DFT results

monoclinic As$_2$CaO$_8$Sn [C2/m] was studied in r²SCAN with independent particles and HSE06's gap, where its electronic permittivity by independent particles equals 3.07, its Abbe number equals 45.8, its spread of the onset of absorption between polarisations equals 1.02 eV and its absorption coefficient at 589 nm equals 0.00 per μm.

In2ZrBr6 [Fm-3m] was studied in r²SCAN+rVV10 with independent particles and r²SCAN+rVV10's gap, where its electronic permittivity by independent particles equals 5.34, its Abbe number equals 7.8 and its spread of the onset of absorption between polarisations equals 0.00 eV.

In experiments on GaSe (phase not stated), the electronic permittivity is 7.443 (high frequency). gamma′-gallium selenide was studied in r²SCAN+rVV10 with independent particles and HSE06's gap, where its electronic permittivity by independent particles equals 7.14, its spread of the onset of absorption between polarisations equals 1.34 eV, its limiting solar efficiency of a film 500 nm thick equals 20.2 % and its absorption coefficient at 589 nm equals 1.23 per μm.

Within an independent-particle absorption spectrum (r²SCAN+rVV10, shifted to HSE06's gap), cubic potassium barium antimonide (KBaSb) [F$\bar{4}$3m] is found to have an electronic permittivity by independent particles of 5.89, a long-wave birefringence by independent particles of 0.000, a long-wave refractive index by independent particles of 2.43, a spread of the onset of absorption between polarisations of 0.00 eV and a calculated height of the onset of absorption above the band gap of 0.15 eV.

Within r²SCAN+rVV10 with independent particles and r²SCAN+rVV10's gap, vacancy-ordered double perovskite rubidium hexabromoplatinate is found to have an electronic permittivity by independent particles of 4.98 and a spread of the onset of absorption between polarisations of 0.00 eV.

Within r²SCAN+rVV10 with independent particles and HSE06's gap, KAu3Te2 [P-3m1] is found to have an electronic permittivity by independent particles of 8.29, a spread of the onset of absorption between polarisations of 0.60 eV, a limiting solar efficiency of a film 30 nm thick of 7.4 % and an absorption coefficient at 589 nm of 8.63 per μm.

rhombohedral CsN$_2$O$_6$Tl [R3m] (gap: HSE06, wavelength: 589, thickness: 500) was studied in r²SCAN with independent particles and HSE06's gap, where its electronic permittivity by independent particles equals 2.71.

Within r²SCAN+rVV10 with independent particles and G0W0's gap, trigonal AlGeO$_3$ [P$\bar{3}$1m] is found to have an electronic permittivity by independent particles of 2.99.

Within r²SCAN+rVV10 with independent particles and HSE06's gap, rhombohedral Ge$_3$La$_4$S$_{12}$ [R3c] is found to have an electronic permittivity by independent particles of 6.38, a Abbe number of 13.3, a spread of the onset of absorption between polarisations of 0.04 eV, a limiting solar efficiency of a film 500 nm thick of 3.1 % and an absorption coefficient at 589 nm of 0.00 per μm.

orthorhombic Ge$_2$S$_7$Sr$_7$Te$_2$ [Pmn2$_1$] was studied in an independent-particle absorption spectrum (r²SCAN, shifted to HSE06's gap), where its electronic permittivity by independent particles equals 9.38, its long-wave birefringence by independent particles equals 0.531, its long-wave refractive index by independent particles equals 3.06, its spread of the onset of absorption between polarisations equals 0.17 eV and its calculated height of the onset of absorption above the band gap equals 0.12 eV.

LaOBr3 [Cmc21] was studied in r²SCAN+rVV10 with independent particles and HSE06's gap, where its electronic permittivity by independent particles equals 4.16, its spread of the onset of absorption between polarisations equals 1.57 eV, its limiting solar efficiency of a film 500 nm thick equals 1.7 % and its absorption coefficient at 589 nm equals 0.00 per μm.

Within an independent-particle absorption spectrum (r²SCAN+D4, shifted to HSE06's gap), monoclinic niobium oxide dibromide [C2] is found to have an electronic permittivity by independent particles of 5.49 and a calculated height of the onset of absorption above the band gap of 0.31 eV.

Within r²SCAN with independent particles and HSE06's gap, orthorhombic cesium cadmium titanium selenide (Cs$_2$CdTiSe$_4$) [Imm2] is found to have an electronic permittivity by independent particles of 4.45, a Abbe number of 9.8, a spread of the onset of absorption between polarisations of 0.22 eV, a limiting solar efficiency of a film 500 nm thick of 3.1 % and an absorption coefficient at 589 nm of 0.00 per μm.

Experiment gives SnS (Pnma) an electronic permittivity of 19 (single crystal, along b, 300 K, oscillator fit to polarised far-infrared reflectivity). Within r²SCAN with independent particles and vdW-DF3-opt2's gap, alpha-tin monosulfide is found to have an electronic permittivity by independent particles of 15.04 and a spread of the onset of absorption between polarisations of 0.29 eV.

orthorhombic strontium mercury titanium oxide (Sr$_5$Hg$_7$Ti$_{12}$O$_{36}$) [Immm] was studied in r²SCAN with independent particles and HSE06's gap, where its electronic permittivity by independent particles equals 5.99, its Abbe number equals 12.9, its spread of the onset of absorption between polarisations equals 0.22 eV, its limiting solar efficiency of a film 500 nm thick equals 2.7 % and its absorption coefficient at 589 nm equals 0.00 per μm.

orthorhombic rubidium silver vanadium sulfide (RbAg$_2$VS$_4$) [Ama2] (gap: HSE06, wavelength: 589, thickness: 500) was studied in r²SCAN+rVV10 with independent particles and HSE06's gap, where its electronic permittivity by independent particles equals 5.88.

In experiments on BiTeI (P3m1), the electronic permittivity is 19 (in the basal plane). trigonal bismuth telluroiodide [P3m1] was studied in r²SCAN+rVV10 with independent particles and r²SCAN+rVV10's gap, where its electronic permittivity by independent particles equals 11.94 and its spread of the onset of absorption between polarisations equals 0.04 eV.

Li3LaSb2 [P-3m1] was studied in r²SCAN with independent particles and G0W0's gap, where its electronic permittivity by independent particles equals 12.33.

Measurements on Ga2O3 (R-3c) find an electronic permittivity of 3.69 (α, corundum). Within r²SCAN with independent particles and HSE06's gap, α-Ga2O3 [R-3c] is found to have an electronic permittivity by independent particles of 3.68, a Abbe number of 48.8, a spread of the onset of absorption between polarisations of 0.05 eV and an absorption coefficient at 589 nm of 0.00 per μm.

Within r²SCAN+rVV10 with independent particles and HSE06's gap, cubic thallium tantalum sulfide (Tl$_3$TaS$_4$) [I$\bar{4}$3m] (gap: HSE06, wavelength: 589, thickness: 500) is found to have an electronic permittivity by independent particles of 6.75.